According to PET-OMat-S (machine-learned potential), RuFe3Ga4 (P4/mmm) has an E_form of -0.1 eV/atom.

At the DFT-r2SCAN level, RhPt6Zn (P4/mmm) shows an E_form of -0.2 eV/atom.

According to DFT-r2SCAN, La2NiAgZn (P21/m) has an E_form of -0.3 eV/atom.

According to DFT-r2SCAN, Li7B18Cl (Amm2) has an E_form of -0.4 eV/atom.

According to DFT-r2SCAN, Bi3AlO6 (Cmc21) has an E_form of -1.7 eV/atom.

In experiments on MgMoO4 (C2/m), the formation enthalpy is -329.9 kcal/mol, or -2.384 eV/atom (298 K). At the DFT-HSE06 level, β-MgMoO4 (C2/m) shows an E_form of -2.3 eV/atom.

At the BEEF-vdW level, Lu2Co3NiSi4 (Ibam) (Ibam order with 50% unlike pairs) (remark: doubtful: it includes the strain energy of another functional's geometry) shows an E_form of -0.7 eV/atom.

According to r2SCAN+rVV10, ZrAtBr3 (Cc) has an E_form of -1.4 eV/atom.

According to DFT (LDA), SnPbC2Si8 (P1) (remark: doubtful: it includes the strain energy of another functional's geometry) has an E_form of 0.3 eV/atom.

According to r2SCAN+U+rVV10, CsAgMoCl6 (P312) has an E_form of -1.2 eV/atom.

Measurements on Nb5Ga3 (I4/mcm) find a formation enthalpy of -212 kJ/mol, or -0.2747 eV/atom (powder, high-temperature direct synthesis calorimetry). According to vdW-DF2, Nb5Ga3 (I4/mcm) has an E_form of -0.2 eV/atom.

According to DFT-r2SCAN, Pd5AgAu2 (Pbam) has an E_form of -0.1 eV/atom.

According to DFT-r2SCAN, Nb2PdPt (Cmmm) has an E_form of -0.5 eV/atom.

At the r2SCAN+rVV10 level, La2Co2SnSi (P4mm) shows an E_form of -0.5 eV/atom.

According to DFT-r2SCAN, DyAsO (Imm2) has an E_form of -2.6 eV/atom.

According to DFT-r2SCAN, Sr2Au4ZnGe3 (P-4m2) has an E_form of -0.5 eV/atom.